According to r²SCAN, tetragonal intermetallic Ir$_{2}$ZnGa [P4/mmm] has a formation enthalpy of -0.40 eV/atom.

At the r²SCAN+rVV10 level, orthorhombic SbN$_{2}$H$_{6}$F$_{5}$ [Pnma] shows a formation enthalpy of -1.38 eV/atom.

According to r²SCAN, WPd6Al [P4/mmm] has a formation enthalpy of -0.30 eV/atom.

According to r²SCAN, tetragonal intermetallic Ca$_{4}$Cd$_{3}$Pb [I4/mmm] has a formation enthalpy of -0.48 eV/atom.

At the r²SCAN level, rhombohedral intermetallic Ag$_{5}$In [R32] shows a formation enthalpy of -0.04 eV/atom.

According to HSE, W2MoSiC4 [P3m1] (P3m1 order with 10% unlike pairs) (remark: doubtful: it includes the strain energy of another functional's geometry) has a formation enthalpy of 0.42 eV/atom.

At the r²SCAN level, orthorhombic intermetallic Ti$_{3}$V$_{2}$Mo$_{3}$ [Immm] shows a formation enthalpy of -0.04 eV/atom.

At the r²SCAN level, tetragonal intermetallic TiRh$_{4}$Al$_{5}$ [P4/mmm] shows a formation enthalpy of -1.02 eV/atom.

According to r²SCAN+rVV10, trigonal CaSi$_{2}$Se$_{2}$ [P-3m1] has a formation enthalpy of -0.96 eV/atom.

At the r²SCAN+U+rVV10 level, monoclinic mercury manganese fluoride Hg$_{2}$MnF$_{6}$ [C2/m] shows a formation enthalpy of -1.98 eV/atom.

According to r²SCAN+rVV10, orthorhombic AgHgCd$_{2}$InTeS$_{4}$ [C222$_{1}$] has a formation enthalpy of -0.52 eV/atom.

At the GGA-PBEsol level, tetragonal yttrium indium nitride YInN$_{2}$ [I-42d] shows a formation enthalpy of -0.77 eV/atom.

According to MACE-MPA-0+D3(BJ) (machine-learned potential), rhombohedral BaLaNO [R3m] has a formation enthalpy of -2.08 eV/atom.

According to LDA, rhombohedral BaAlBSnO$_{6}$ [R3] (remark: doubtful: it includes the strain energy of another functional's geometry) has a formation enthalpy of -2.71 eV/atom.

According to r²SCAN+rVV10, orthorhombic AlSbO$_{4}$ [Cmmm] has a formation enthalpy of -2.38 eV/atom.

According to r²SCAN, orthorhombic intermetallic LuMg$_{2}$Ir [Cmcm] has a formation enthalpy of -0.51 eV/atom.

At the r²SCAN level, BeB2O4 [Pna21] shows a formation enthalpy of -2.67 eV/atom.

At the r²SCAN level, tetragonal intermetallic Au$_{2}$In [I4/mmm] shows a formation enthalpy of -0.18 eV/atom.

According to r²SCAN, K2MnRh2S6 [C2/m] has a formation enthalpy of -0.94 eV/atom.

At the r²SCAN+rVV10 level, monoclinic PbSn$_{3}$SeS$_{3}$ [Cm] shows a formation enthalpy of -0.56 eV/atom.

According to r²SCAN+rVV10, LiC3H2N7·H2O [P-1] has a formation enthalpy of -0.21 eV/atom.

According to BEEF-vdW, ScRh3 [Pm-3m] has a formation enthalpy of -0.63 eV/atom. Experimentally, it has a formation enthalpy of -207 kJ/mol (by direct synthesis calorimetry).

At the GGA-PBEsol level, ScTi2Zn6 [P6/mmm] shows a formation enthalpy of -0.25 eV/atom.

According to PBE0, tetragonal barium manganese phosphide BaMn$_{2}$P$_{2}$ [I4/mmm] has a formation enthalpy of -1.04 eV/atom.

According to GGA-PBEsol, orthorhombic lead aluminum tantalum oxide Pb$_{2}$AlTaO$_{6}$ [Pmm2] has a formation enthalpy of -2.31 eV/atom.

According to r²SCAN, orthorhombic intermetallic LaCo$_{2}$Al$_{3}$ [Cmcm] has a formation enthalpy of -0.46 eV/atom.

At the r²SCAN level, tetragonal ScAsS [P4/nmm] shows a formation enthalpy of -1.51 eV/atom.

According to r²SCAN, Ru7Ni3 [P-6m2] has a formation enthalpy of 0.08 eV/atom.

At the SevenNet-l3i5 (machine-learned potential) level, TiCrC [R3m] shows a formation enthalpy of -0.40 eV/atom.

According to PET-OMAD-S (machine-learned potential), monoclinic intermetallic ZrTiZn$_{10}$ [C2/m] has a formation enthalpy of -0.17 eV/atom.

According to r²SCAN+rVV10, tetragonal Sr$_{3}$Ge$_{2}$O$_{7}$ [I4/mmm] has a formation enthalpy of -2.66 eV/atom.

According to r²SCAN+U, a configurationally random alloy of SrMo$_{0.75}$Ge$_{0.25}$O$_{3}$ [P4/mmm] has a formation enthalpy of -2.60 eV/atom.